{"formula": "ordered Sn0.25Si0.75", "sg": "No. 166", "xc": "HSE12s", "theoretical direct gap E_g,dir [eV]": 0.899}
{"formula": "Ba2HfSe4", "sg": "No. 139", "xc": "GGA-PBEsol", "theoretical direct gap E_g,dir [eV]": 0.515}
{"formula": "RbBrF2", "sg": "No. 194", "case": "-2% (0001) biaxial strain", "xc": "HISS", "theoretical direct gap E_g,dir [eV]": 5.417, "ΔE vs. the undeformed cell [meV/atom]": 1.264, "average in-plane stress (tensile positive) [GPa]": -0.378}
{"formula": "ZnCdSn2P3As", "sg": "No. 1", "xc": "DD-r2SCANH", "theoretical direct gap E_g,dir [eV]": 1.188}
{"formula": "ZnSb2 (001) surface", "sg": "No. 14", "case": "4.3 Å thick layer", "xc": "HSE", "theoretical direct gap E_g,dir [eV]": 0.817}
{"formula": "barium metaniobate", "sg": "No. 12", "case": "uniaxially strained by -2.4% along [001]", "xc": "GW (G0W0 from r2SCAN)", "theoretical direct gap E_g,dir [eV]": 5.543, "lab value": "unstrained BaNb2O6 (C2221): band gap 3.77 eV (powder, diffuse reflectance)"}
{"formula": "SrMg2P2", "sg": "No. 139", "xc": "PBEsol+SOC", "theoretical direct gap E_g,dir [eV]": 1.237}
{"formula": "orthorhombic perovskite lanthanum gallium oxide", "case": "-1.5% (001) biaxial strain", "xc": "HSE", "theoretical direct gap E_g,dir [eV]": 5.428, "lab value": "unstrained LaGaO3 (Pnma): band gap 4.4 eV"}
{"formula": "HfGeN2O", "sg": "No. 9", "case": "-1.5% (001) biaxial strain", "xc": "GW (G0W0 from r2SCAN)", "theoretical direct gap E_g,dir [eV]": 4.935}
{"formula": "Ba4Zr3Se10", "sg": "No. 139", "xc": "LDA", "remark": "doubtful: the gap is so narrow that the bands may be crossed or inverted", "theoretical direct gap E_g,dir [eV]": 0.366}
{"formula": "Ba2MgSeO6", "sg": "No. 225", "xc": "GGA-PBEsol", "remark": "doubtful: two programs disagree under PBEsol", "theoretical direct gap E_g,dir [eV]": 0.845}
{"formula": "SnO", "sg": "Cmce", "xc": "HSE06+D3", "theoretical direct gap E_g,dir [eV]": 2.527, "lab value": "SnO (P4/nmm): smallest direct gap 2.27 eV"}
{"formula": "TlPbI2Br", "sg": "No. 47", "case": "P = 0.5 GPa", "xc": "WC", "theoretical direct gap E_g,dir [eV]": 1.301}
{"formula": "LiCaBi", "sg": "No. 186", "xc": "HSE", "theoretical direct gap E_g,dir [eV]": 1.369}
{"formula": "YTeCl", "case": "two-dimensional (2D) nanosheet, in the BiTeCl lattice", "xc": "r²SCAN", "theoretical direct gap E_g,dir [eV]": 2.808}
{"formula": "Li2Cu2SeTe", "sg": "P-6m2", "xc": "HSEsol", "theoretical direct gap E_g,dir [eV]": 0.852}
{"formula": "COSe", "sg": "R3m", "case": "on the lattice of COS", "xc": "HSE06+D3", "theoretical direct gap E_g,dir [eV]": 5.292, "shear modulus (VRH average) [GPa]": 4.38, "Hill-averaged Young's modulus [GPa]": 11.26, "elastic tensor component C11 [GPa]": 12.16, "elastic tensor component C12 [GPa]": 5.19, "elastic tensor component C13 [GPa]": 2.37}
{"formula": "YInS2", "sg": "No. 166", "xc": "WC", "theoretical direct gap E_g,dir [eV]": 1.649}
{"formula": "indium orthovanadate", "sg": "No. 63", "case": "-1.5% (100) biaxial strain", "xc": "HSE", "theoretical direct gap E_g,dir [eV]": 4.698}
{"formula": "9R perovskite barium metasilicate", "case": "+2.4% (11-20) biaxial strain, out-of-plane dimension fixed", "xc": "GLLB-SC", "theoretical direct gap E_g,dir [eV]": 6.372}
{"formula": "SrPdBr6", "sg": "No. 148", "xc": "CAM-B3LYP", "theoretical direct gap E_g,dir [eV]": 4.524}
{"formula": "LaSn2NbO6", "sg": "No. 148", "xc": "PBE0@PBE", "theoretical direct gap E_g,dir [eV]": 4.555}
{"formula": "Cd3SnS3Te", "sg": "No. 160", "xc": "LC-ωPBE", "theoretical direct gap E_g,dir [eV]": 6.709}
{"formula": "MgAgInTe3", "sg": "No. 8", "case": "in the MgAgGaTe3 lattice", "xc": "M05-2X", "theoretical direct gap E_g,dir [eV]": 3.905}
{"formula": "SrY2F8", "sg": "No. 12", "case": "uniaxially strained by -0.5% along [001]", "xc": "HISS", "theoretical direct gap E_g,dir [eV]": 10.62}
{"formula": "CdGa2SnAs4", "sg": "I-42m", "xc": "EV93", "theoretical direct gap E_g,dir [eV]": 0.316}
{"formula": "Pb2Sb2S3Po2", "sg": "No. 164", "xc": "mBEEF", "remark": "doubtful: the gap is so narrow that the bands may be crossed or inverted", "theoretical direct gap E_g,dir [eV]": 0.139}
{"formula": "Hg2Zn2S3Te", "sg": "No. 160", "xc": "PBE0", "theoretical direct gap E_g,dir [eV]": 0.390}
{"formula": "CuAu-ordered copper thiogallate", "xc": "HSE", "theoretical direct gap E_g,dir [eV]": 1.782, "lab value": "CuGaS2 (chalcopyrite, I-42d): band gap 2.38 eV (298 K)"}
{"formula": "Na2SnBrI3", "sg": "No. 107", "case": "P = 3 GPa", "xc": "HSE", "theoretical direct gap E_g,dir [eV]": 0.706, "hole conductivity effective mass (directional harmonic mean) [m_e]": 0.067}
{"formula": "Pb3MgSe4", "sg": "No. 166", "xc": "HSE", "theoretical direct gap E_g,dir [eV]": 0.939}
{"formula": "Pb3Sc4O9", "sg": "R-3", "case": "on the lattice of Ba3Sc4O9", "xc": "evGW@r2SCAN", "theoretical direct gap E_g,dir [eV]": 3.360}